Formula; Symmetry; Case; Method; Remark; Result; lab value
triclinic RbAlCl₆; P1; -; DFT (PBEsol); -; bulk modulus B0 5 GPa; -
tetragonal Hf₂Pt₂InSb; I-42d; electrons; HSE06 with spin–orbit coupling; -; "S at carrier concentration 1e+18 cm⁻³ and T = 600 K -655 μV K⁻¹; S at carrier concentration 1e+19 cm⁻³ and T = 600 K -457 μV K⁻¹; S at carrier concentration 1e+20 cm⁻³ and T = 600 K -262 μV K⁻¹; S at carrier concentration 1e+21 cm⁻³ and T = 600 K -90 μV K⁻¹"; -
orthorhombic ScHf₅Zn₆; Immm; -; DFT (r2SCAN); -; "Sc 3d electron count per atom (filled states) 2.2; occupied Sc 3d band center relative to the Fermi level -1.65 eV; Hf 5d electron count per atom (filled states) 3.6; occupied Hf 5d band center relative to the Fermi level -1.87 eV; Zn 3d electron count per atom (filled states) 9.9; occupied Zn 3d band center relative to the Fermi level -7.33 eV"; -
rhombohedral BaSc₂O(BO₃)₂; R32; -; DFT (r2SCAN); -; "principal component of the electric field gradient at the barium site -4.85 ×10²¹ V/m²; (Vxx − Vyy)/Vzz at the Ba site 0.00; modulus of the barium nuclear quadrupole coupling e²Qq/h 27.7 MHz; frequency of the uppermost Ba NQR line 13.8 MHz; principal component of the electric field gradient at the scandium site -5.32 ×10²¹ V/m²; (Vxx − Vyy)/Vzz at the Sc site 0.00"; -
(11-1)-oriented monoclinic Pr₂AlGe₆ surface; C2/m; top layer 3 Ge, then 2 Pr; DFT (r2SCAN); -; work function φ 4.10 eV; -
monoclinic KAgO₂; C2/m; -; MACE-MPA-0 (machine-learned potential); without LO-TO splitting; highest Γ-point phonon frequency 483 cm⁻¹; -
ZrTi3Nb2Mn12; P-62m; -; DFT (r2SCAN); -; bulk modulus B0 92 GPa; -
trigonal potassium hexafluoropalladate(IV) (K₂PdF₆); P-3m1; -; DFT (r2SCAN); -; "principal component of the electric field gradient at the potassium site 0.084 ×10²¹ V/m²; (Vxx − Vyy)/Vzz at the K site 0.00; modulus of the potassium nuclear quadrupole coupling e²Qq/h 0.122 MHz; frequency of the uppermost K NQR line 0.061 MHz; principal component of the electric field gradient at the fluorine site 21.7 ×10²¹ V/m²; (Vxx − Vyy)/Vzz at the F site 0.06"; -
hexagonal LiHoGe; P-62m; -; DFT (r2SCAN); 4f moments left out; magnetization M 0.00 μB/atom; -
monoclinic Ca₂ScZrSb₄; P2/m; -; r2SCAN+rVV10; -; "stiffness matrix element C44 44.2 GPa; stiffness matrix element C55 43.6 GPa; stiffness matrix element C66 29.4 GPa; stiffness matrix element C15 -20.8 GPa; stiffness matrix element C25 20.9 GPa; stiffness matrix element C35 -0.3 GPa"; -
tetragonal Ca₂AuSb; P4/mmm; -; r2SCAN+rVV10; -; density of states at the Fermi energy 0.27 per eV per atom; -
rhombohedral Li₂MnTeO₆; R3; uud spin arrangement; DFT (PBEsol); -; average nearest-neighbour interatomic distance 1.906 Å; -
monoclinic ordered Mg₀.₅Hg₀.₅Se; Cm; -; r2SCAN+rVV10 and r2SCAN; signs depend on the cell's orientation; "piezoelectric constant e31 -0.12 C m⁻²; piezoelectric constant e32 0.30 C m⁻²; piezoelectric constant e33 -0.17 C m⁻²; piezoelectric constant e35 0.18 C m⁻²"; -
Pd3Be; Cmcm; -; DFT (r2SCAN); -; "ε1 at 633 nm -8.0; imaginary part of the dielectric function at 633 nm 21"; -
tetragonal Sc₃MgZr₂; P4/mmm; -; DFT (r2SCAN); -; "ε1 at 633 nm -4.1; imaginary part of the dielectric function at 633 nm 18"; -
monoclinic WNb₅; C2/m; -; DFT (r2SCAN); -; volume 17.6 Å^3/atom; -
tetragonal zircon bismuth vanadium tetraoxide; -; -; PET-OMat-S (machine-learned potential); -; volume 14.9 Å^3/atom; volume 14.63 Å³/atom (diffraction)
orthorhombic Na₅TaS₄Cl₂; Amm2; -; DFT (r2SCAN); -; r2SCAN band gap without spin-orbit coupling 3.00 eV; -
monoclinic Ca₂AlMoO₆; P2₁/c; -; r2SCAN+U and HSE06; -; εs 22.9; -
Sc3PtCu2; P-3m1; -; DFT (r2SCAN); -; "interband ε2 at 0.5 eV 101; interband ε2 at 0.75 eV 39; interband ε2 at 1 eV 18; interband ε2 at 1.25 eV 11; interband ε2 at 1.5 eV 8.4; interband ε2 at 2 eV 6.0"; -
orthorhombic Ti₂VSn; Ama2; -; DFT (r2SCAN); -; "mean net atomic charge of Ti from Bader analysis 0.77 e; mean net atomic charge of V from Bader analysis 0.07 e; mean net atomic charge of Sn from Bader analysis -1.61 e"; -
HfV4B2; Cmmm; -; DFT (r2SCAN); -; "G-modulus 101 GPa; modulus of elasticity 259 GPa; ν 0.29; theoretical density 8.00 g/cm^3; bulk modulus −V(∂P/∂V) 203 GPa; universal anisotropy index A^U 1.8"; -
Ta3Mo2B6; Cmmm; -; DFT (r2SCAN); -; "Ta 5d contribution to N(EF) in states per eV per Ta atom 0.61; Mo 4d contribution to N(EF) in states per eV per Mo atom 0.78; B 2p contribution to N(EF) in states per eV per B atom 0.092"; -
orthorhombic W₂IrNi; Pmmm; -; r2SCAN+rVV10; -; "density of states within about 0.2 eV of the Fermi energy 0.642 states/eV per atom; avg. Fermi velocity vF 3.917 10⁵ m/s"; -